DFT results

Calculations on AuCuGaTi [#216] with r²SCAN yield an average Bader volume of Ti of 10.2 Å^3, an average Bader volume of Cu of 12.7 Å^3, an average Bader volume of Au of 21.3 Å^3 and an average Bader volume of Ga of 15.9 Å^3. Calculations on a-Zn24.7Ge9.4In6Sn2.6O57.4 with r2SCAN+rVV10 (remark: a learned potential made the glass) yield a harmonic vibrational heat capacity per unit mass at 100 K of 0.214 J/(g K), a harmonic vibrational heat capacity per unit mass at 150 K of 0.304 J/(g K), a harmonic vibrational heat capacity per unit mass at 200 K of 0.372 J/(g K), a harmonic vibrational heat capacity per unit mass at 250 K of 0.422 J/(g K), a harmonic vibrational heat capacity per unit mass at 300 K of 0.459 J/(g K) and a harmonic vibrational heat capacity per unit mass at 400 K of 0.507 J/(g K). With r²SCAN, we obtain for the (0001) surface of Fe3GaGe2 [P6/mmm] (ending in 2 Ge over Fe3Ga and, on the other side, ending in Fe3Ga over 2 Ge) an averaged surface energy E_surf of 1.55 J/m2 and a mean direction-averaged surface stress (tensile positive) of 1.2 N/m. With PBEsol, we obtain for A15 Nb3Pt [Pm-3n] an average volume per atom of 16.9 A^3/atom. Experimentally, it has a volume of 17.13 Å³/atom (diffraction). With r²SCAN, we obtain for Mg6O8Pd [#225] (at 300 K) a force from third-order IFCs as % of that from second-order IFCs at classical thermal displacements of 14, a four-phonon scattering as a percentage of all scattering of heat-carrying phonons of 4 and a Wigner coherence term as a percentage of total κL of 4. Calculations on Ag2AsBa4P [#10] with r²SCAN (remark: doubtful: two programs disagree under PBEsol) yield an orientationally averaged effective hole mass (harmonic average) of 1.500 mₑ. With PBEsol, we obtain for Al5CoPtTa [#25] (on the lattice of TaCoNiAl5) a density of states N(E) averaged over approximately EF ± 0.2 eV of 0.380 states/eV per atom, a polycrystalline shear modulus in the Voigt-Reuss-Hill approximation of 95.57 GPa, an isotropic Young's modulus in the Voigt–Reuss–Hill (VRH) scheme of 244.7 GPa, a Voigt-Reuss-Hill Poisson ratio ν_VRH of 0.280, a longitudinal wave velocity of the polycrystalline aggregate of 6.032 km s⁻¹ and a speed of sound (shear waves, polycrystal) of 3.334 km s⁻¹. Calculations on amorphous silicon-nitrogen-oxygen-hydrogen (30 at.% Si, 17 at.% N, 10 at.% O and 43 at.% H, 2.040 g/cm3) with r2SCAN+rVV10 (remark: a learned potential made the glass) yield a harmonic vibrational heat capacity per unit mass at 500 K of 1.28 J/(g K) and a harmonic vibrational heat capacity per unit mass at 600 K of 1.40 J/(g K). With r2SCAN+rVV10 shifted to the HSE06 gap, we obtain for KLi2Bi [Pmmn] a refractive index in the long-wavelength limit of 2.73, an electronic dielectric constant of 7.43, a n at 589 nm of 3.33, a long-wavelength refractive-index anisotropy of 0.056, a birefringence at 589 nm of 0.360 and a photon energy at which the direct absorption coefficient reaches 1 μm⁻¹ of 1.36 eV. Calculations on In4PbSr3 [#63] with r2SCAN+rVV10 yield an E_form of -0.64 eV atom⁻¹. With HSE06, we obtain for Ag2F8GaNi [#10] a computed minimum direct band gap of 0.74 eV. With r²SCAN, we obtain for a (001)-oriented surface of In3Sr5 [#140] a r²SCAN adsorption energy E_ads of molecularly adsorbed N2 of -1.92 eV. Calculations on LiRbS5U2 [#140] with r²SCAN yield an average Bader volume of Rb of 25.9 Å^3, an average Bader volume of Li of 3.6 Å^3, an average Bader volume of U of 19.0 Å^3 and an average Bader volume of S of 28.3 Å^3. Calculations on Cr4InMgSe8 [#216] with r²SCAN yield a volume scaling exponent of the magnetic moment of 0.46 and a bulk modulus −V(∂P/∂V) of 66.8 GPa. With r²SCAN, we obtain for Ga3Zn3Zr2 [#47] a mean ε2 over 800–2500 nm (interband only, no Drude term) of 11. With r²SCAN, we obtain for BrHORa [#62] an electron DOS mass mde of 0.33 mₑ, an effective density of states at the conduction band edge at 300 K of 4.8e+18 cm^-3, a ΔE to next CB of 0.72 eV, a hole effective mass mh* of 2.2 mₑ, a mdh* of 2.2 mₑ and an effective valence band density of states (300 K) of 8.4e+19 cm^-3. With r²SCAN, we obtain for DyMg3 [#225] a D(EF) of 0.46 per eV per atom. Calculations on BrCuSe2 [#14] with r2SCAN+rVV10 yield an average volume per atom of 25.0 A^3/atom. With r2SCAN+rVV10, we obtain for CaRhBi2 [Cmcm] an interband part of Im ε(ω) at a photon energy of 3 eV of 15 and an interband part of Im ε(ω) at a photon energy of 5 eV of 8.9. With isotropic Eliashberg theory in r2SCAN, we obtain for Ba3Ag3In [Cmcm] an isotropic Eliashberg Tc of 0.3 K. With r²SCAN, we obtain for HgO6TeZn2 [#15] an E_form of -1.14 eV atom⁻¹. With r²SCAN, we obtain for the Y 3d core level of YPd2Sb [Fm-3m] (reference: yttrium, in space group 194) a binding energy EB (EF = 0) of 156.35 eV, a core-level binding energy shift of 0.55 eV, an initial-state term of the binding energy shift ΔEB of 0.13 eV and a relaxation contribution to the binding energy shift of 0.43 eV. With HSE06 + SOC, we obtain for p-type carriers in PdSnZr [#216] a thermopower S with 1e+18 carriers/cm³ at 600 K of 484 μV/K, a thermopower S with 1e+19 carriers/cm³ at 600 K of 455 μV/K, a thermopower S with 1e+20 carriers/cm³ at 600 K of 265 μV/K and a thermopower S with 1e+21 carriers/cm³ at 600 K of 104 μV/K. With HSE06 + SOC, we obtain for p-type carriers in PdS4Sb2 [#14] a peak thermoelectric power factor per relaxation time at 300 K of 4.1 ×10¹⁰ W/(m K² s), a peak thermoelectric power factor per relaxation time at 600 K of 11 ×10¹⁰ W/(m K² s) and a peak thermoelectric power factor per relaxation time at 900 K of 19 ×10¹⁰ W/(m K² s). Calculations on a defect pair of a Hf vacancy and Sn incorporated on the Hf sublattice in monoclinic hafnia with PBE0 (remark: the host may rearrange around Sn_Hf–v_Hf(0); the host may rearrange around Sn_Hf–v_Hf(-1); Sn_Hf–v_Hf can rearrange into a lower defect) yield a charge-state transition level (0/-) referenced to the VBM of 1.54 eV. With BEEF-vdW, we obtain for theta-aluminum oxide (+1.2% uniaxial strain along [100]) a computed bandgap energy of 4.64 eV. In the lab, unstrained Al2O3 (θ, C2/m) shows a band gap of 7.4 eV. With PBEsol, we obtain for Hg2Ge2PAs3 [C2] (+1% biaxial strain in the (001) plane) a computed bandgap energy of 0.00 eV. With LDA, we obtain for orthorhombic indium monosulfide [#58] an orientationally averaged effective hole mass (harmonic average) of 0.322 mₑ, a polycrystalline shear modulus in the Voigt-Reuss-Hill approximation of 22.02 GPa, an isotropic Young's modulus in the Voigt–Reuss–Hill (VRH) scheme of 56.44 GPa, a Voigt-Reuss-Hill Poisson ratio ν_VRH of 0.282 and a longitudinal wave velocity of the polycrystalline aggregate of 3.630 km s⁻¹. With LDA, we obtain for NbPd [Pmma] an E_form of -0.30 eV atom⁻¹. With r²SCAN, we obtain for SrRh5As2 [Immm] a 4d-projected local density of states at the Fermi level per eV per strontium atom of 0.17, a 4d-projected local density of states at the Fermi level per eV per rhodium atom of 0.62, a 4s-projected local density of states at the Fermi level per eV per arsenic atom of 0.046 and a 4p-projected local density of states at the Fermi level per eV per arsenic atom of 0.21. Calculations on HfTaGaB3 [Cmcm] with r²SCAN yield a density of 11.40 g/cm3, a formation energy ΔEcp relative to the most competing phases of 97 meV atom⁻¹, a cohesive energy of the solid of 6.69 eV atom⁻¹ and a D(EF) of 0.20 per eV per atom. Calculations on Ag2Pd [#12] with Meep, on r2SCAN yield a wire-grid ER (365 nm) of 19.7 dB and a TM transmittance of the wire grid at 365 nm of 63 %.